Task: estimate the HSE06 + spin-orbit coupling result for conduction electrons in BaSe₂S (P-42₁m).
Answer: Seebeck coefficient (1e+18 cm⁻³ doping, 900 K) -622 uV/K, Seebeck coefficient (1e+19 cm⁻³ doping, 900 K) -425 uV/K, Seebeck coefficient (1e+20 cm⁻³ doping, 900 K) -237 uV/K and Seebeck coefficient (1e+21 cm⁻³ doping, 900 K) -106 uV/K

Task: estimate the r2SCAN+rVV10 result for BiAuSnTe₃ (P2₁/m).
Answer: minimum gold–tellurium bond distance d_min 2.77 Å, minimum bismuth–tellurium bond distance d_min 3.02 Å and minimum gold–tin bond distance d_min 3.10 Å

Task: estimate the LDA result for GeS (germanium(II) sulfide) (Pmn2₁) (remark: doubtful).
Answer: lowest optical phonon frequency at Γ (imaginary shown as negative) -34.78 cm-1

Q: What does r2SCAN+rVV10 give for C₁₃H₉NO₂ (P2₁)?
A: The energy above hull (E_hull) is 237 meV per atom, the cohesive energy is 5.38 eV atom⁻¹ and the ρ_calc is 1.50 g/cm^3.

Q: What does the study of adsorption in HSE06 (starting from r2SCAN's structures) give for the (0001) surface plane of Cu₃PO₄ (cuprous phosphate) (P-3m1)?
A: The HSE06 adsorption energy of H is 1.12 eV.

Q: What does r2SCAN shifted to the HSE06 gap give for TlI-type AgCl (Cmcm)?
A: The theoretical absorption onset relative to the band gap is 1.91 eV, the direct-transition absorption onset at α = 10 × 10⁴ cm⁻¹ is 4.23 eV, the α_dir(589 nm) is 0.00 per μm and the theoretical maximum power conversion efficiency of a 0.5 μm thick solar cell from direct absorption is 0.2 %.

Task: estimate the r2SCAN and HSE06 result for Li₂MnSnS₄ (Pna2₁).
Answer: strongest infrared line wavenumber 350 cm-1, integrated intensity of the strongest infrared absorption band 442 km/mol, total infrared absorption intensity 2568 km/mol and highest polar longitudinal optical phonon frequency 421 cm-1

Q: What does PBEsol+DMFT give for MgZrIrCo (P4₂/mmc)?
A: The max. long-lived d moment (PM state) is 0.183 Bohr magnetons, the maximum equal-time d-shell moment is 1.412 Bohr magnetons and the quasiparticle mass renormalization is 1.329.

Q: What does SevenNet-l3i5 (machine-learned potential) give for MgLa₂HfO₆ (R3)?
A: The elastic stiffness constant C44 is 67.20 GPa, the Poisson's ratio (Hill) is 0.252, the polycrystalline longitudinal sound velocity is 5.215 km s⁻¹, the polycrystalline transverse sound velocity is 3.002 km s⁻¹ and the elastic Debye temperature θD is 417.9 K.

Task: estimate the r²SCAN result for the 121Sb Mössbauer spectrum of La₇Sb (Fm-3m).
Answer: Sb isomer shift relative to InSb 1.39 mm/s and signed quadrupole coupling constant (QCC) of Sb 0.00 mm/s

Task: estimate the r²SCAN result for BaLa2Ir2H12Te (C2/m).
Answer: volume 13.0 Å3/atom

Task: estimate the HSE06 result for rock-salt RbF (Fm-3m).
Answer: Debye temperature (ΘD) 224 K
In experiments on it, the Debye temperature is 221 K (rocksalt, calorimetric, low-temperature limit).

Q: What does r2SCAN+rVV10 give for C₉H₈N₂ (Pc)?
A: The mh* (∥ c) is 2.7 m_0 and the effective hole mass parallel to b is 17 m_0.

Task: estimate the r2SCAN + spin-orbit coupling result for free holes in WSe₂ (tungsten(IV) selenide) (P-6m2) (remark: The undoped crystal's own electrons and holes change the coefficient by 10 μV/K or more up to 10¹⁸ per cm³ at 900 K, and the second set's often at heavier doping and lower temperature too. Those values hang on the gap, and on giving electrons and holes the same relaxation time. r2SCAN usually makes a gap too narrow. HSE06 gives these bands a gap of 1.42 eV).
Answer: Seebeck coefficient (1e+18 cm⁻³ doping, 300 K) 482 uV/K, Seebeck coefficient (1e+19 cm⁻³ doping, 300 K) 290 uV/K, Seebeck coefficient (1e+20 cm⁻³ doping, 300 K) 146 uV/K and Seebeck coefficient (1e+21 cm⁻³ doping, 300 K) 39 uV/K

Q: What does r2SCAN+rVV10 give for CsKTe₅ (Cm)?
A: The K quadrupolar coupling constant CQ (absolute value) is 1.05 MHz and the highest ν_NQR(K) is 0.527 MHz.

Q: What does r²SCAN give for La3Rh8Bi (R3m)?
A: The R(450 nm) is 54 %, the R(550 nm) is 56 %, the R(633 nm) is 61 % and the R(650 nm) is 62 %.

Q: What does HISS+SOC give for KCuC₂ (P4/mmm) (remark: without LO-TO splitting)?
A: The ω_max(Γ) is 2097 cm-1.
When KCuC2 (P42/mmc) is measured, the highest zone-centre phonon is 1959 cm⁻¹ (powder, Raman).

Task: estimate the r²SCAN result for a statistically disordered mixed crystal of (FeₓNi₁₋ₓ)₂MnAl (x = 0.75) (I4/mmm).
Answer: site-averaged size of the atomic-sphere spin moment on iron 2.63 Bohr magnetons, site-averaged size of the atomic-sphere spin moment on nickel 0.60 Bohr magnetons, site-averaged size of the atomic-sphere spin moment on manganese 3.36 Bohr magnetons and site-averaged size of the atomic-sphere spin moment on aluminum 0.11 Bohr magnetons

Task: estimate the r2SCAN+rVV10 result for FrLiMgS2 (I-4m2).
Answer: formation energy -1.59 eV atom⁻¹

Task: estimate the r²SCAN result for Rb2CaH4 (I4/mmm).
Answer: in-plane (ab) hole effective mass 1.8 m_0 and mh* (∥ c) 4.0 m_0

Task: estimate the r2SCAN shifted to the HSE06 gap result for SrNbSbO6 (P-31c).
Answer: static refractive index n(0) 1.92, electronic dielectric constant 3.70, RI at 589 nm 1.96, long-wavelength birefringence 0.115, birefringence (λ = 589 nm) 0.127 and Abbe number Vd 31

Task: estimate the r2SCAN+U result for BaZnTiF₇ (P2₁/c).
Answer: magnetic moment at the Ti site 0.69 Bohr magnetons

Q: What does r²SCAN give for Y2Ru (I4/mcm)?
A: The bulk elastic modulus is 78 GPa.

Task: estimate the r2SCAN with HSE06 band edges result for a Hf-site vacancy (VHf) in Hf₃SnO₈ (P2) (1a position (0, 0, 0), optimal growth conditions for forming this defect).
Answer: defect formation energy at the valence band maximum (q = +3) 4.29 eV, defect formation energy at the valence band maximum (q = +1) 6.50 eV, defect formation energy at the valence band maximum (q = 0) 8.34 eV, defect formation energy at the valence band maximum (q = -1) 10.14 eV and defect formation energy at the valence band maximum (q = -2) 12.24 eV